Calculated properties

crystal; space group; system; theory; remark; static dielectric constant κ; observed
perovskite KMgF3; Pm-3m; -; r2SCAN; -; 6; static permittivity 5.39 (single crystal, infrared reflectivity at room temperature)
MgGa2I4; C2/m; -; r2SCAN+rVV10; -; 15; -
BaTaSbO6; P312; -; PBEsol; -; 13; -
Al3P2N; Cmc21; -; PBEsol; -; 12; -
ScSi2TaO8; I-4m2; biaxially strained by +1.5% in the (110) plane; PBEsol; -; 14; -
sulvanite Cu3NbSe4; P-43m; -; PBEsol; -; 8; -
anatase-type zirconia; -; -; PBEsol; -; 16; ZrO2 (phase not stated): static permittivity 25 (approximate value)
LiGa(CN2)2; C222; -; r2SCAN; -; 6; -
Sr(ClO2)2; C2/m; -; r2SCAN+rVV10; -; 6; -
Na3LuF6; Cm; -; r2SCAN+rVV10; -; 7; -
Cs2AgGaF6; Fm-3m; -; r2SCAN; -; 8; -
BaSr2Al3Si3H3; R3; -; PBEsol; doubtful; 20; -
MgBeBr4; C2/m; -; r2SCAN+rVV10; -; 6; -
ordered MgS0.5Se0.5; P-4m2; -; PBE; -; 7; -
ordered Ga0.5Al0.5N; P3m1; biaxially strained by -3% in the (0001) plane; PBEsol; -; 9; -
BaZnF4 (barium zinc fluoride); Cmc21; -; r2SCAN; -; 12; -
KCaCO3F; P-6m2; biaxially strained by -2.4% in the (0001) plane; PBEsol; -; 7; -
SrSe (strontium selenide); Fm-3m; in the SrTe lattice; PBEsol; -; 20; unstrained SrSe (Fm-3m): static permittivity 8.5
La3AgSnS7; P63; -; r2SCAN; -; 16; -
cubic elpasolite Rb2NaLuF6; -; -; r2SCAN; -; 9; -
Lu2AgBiTe2; P-3m1; -; r2SCAN+rVV10; -; 26; -
β-Ga2O3; C2/m; -; PBEsol; -; 12; static permittivity 10 (β, monoclinic)
β-silicon nitride; P63/m; initial space group P63/m; PBEsol; -; 8; static permittivity 7.9 (β, ceramic, 298 K)
Cu4OS; P-43m; -; PBEsol; doubtful; 10; -
Lu2AgCuTe4; P2/m; -; r2SCAN+rVV10; -; 16; -
Hf(CN2)2 (hafnium carbodiimide); C2/m; -; r2SCAN; -; 14; -
rock-salt barium sulfide; -; P = 1 GPa; LDA; -; 14; BaS (Fm-3m) at ambient pressure: static permittivity 11.3
Na2TiMo2O9; P3c1; -; r2SCAN; -; 42; -
Ga6S7; P3m1; -; r2SCAN; -; 10; -
ordered Mg0.5Zn0.5O; R-3m; biaxially strained by -1.6% in the (0001) plane; PBE; -; 16; -
LiCoO2 (lithium cobalt oxide); P-3m1; -; r2SCAN+U; -; 13; -
Li3H2F; Cmc21; -; r2SCAN; -; 6; -